Simulation summary

| compound | space group | case | theory | atomic volume [Å³ per atom] | expt. |
|---|---|---|---|---|---|
| tetragonal Ga<sub>2</sub>S<sub>2</sub>Te | I4<sub>1</sub>md, No. 109 | - | r²SCAN | 26.0 | - |
| In4AsSb3 | Pmm2 | - | PET-OMat-S (machine-learned potential) | 34.7 | - |
| rhombohedral Ca<sub>6</sub>In<sub>5</sub>N | R-3c, No. 167 | - | r²SCAN | 27.6 | - |
| cubic Nb<sub>3</sub>Au | Pm-3n, No. 223 | - | revPBE | 18.2 | volume = 17.73 Å³/atom (diffraction) |
| LaNi4Si4 | I4/m | - | r²SCAN | 14.7 | - |
| triclinic BeZnPb<sub>2</sub>Sb<sub>2</sub>As<sub>2</sub> | P1, No. 1 | - | PBEsol | 27.4 | - |
| rhombohedral Be<sub>5</sub>SSe<sub>4</sub> | R3m, No. 160 | - | SevenNet-l3i5+D3(BJ) (machine-learned potential) | 16.2 | - |
| ReO2F3 | Cmce | - | r²SCAN+rVV10 | 15.0 | - |
| β-cristobalite-type GeO<sub>2</sub> | I-42d, No. 122 | biaxially strained by +3% in the (001) plane | WC | 16.6 | unstrained GeO2 (P42/mnm): volume = 9.23 Å³/atom (diffraction) |
| tetragonal ZrIr<sub>2</sub>Zn | P4/mmm, No. 123 | biaxially strained by -0.75% in the (110) plane | LDA | 14.7 | - |
| orthorhombic VSi<sub>2</sub> | Fddd, No. 70 | - | MACE-MPA-0 (machine-learned potential) | 12.6 | VSi2 (P6422): volume = 12.82 Å³/atom (diffraction) |
| tetragonal In<sub>3</sub>GaAs<sub>4</sub> | P-4m2, No. 115 | - | AM05 | 27.0 | - |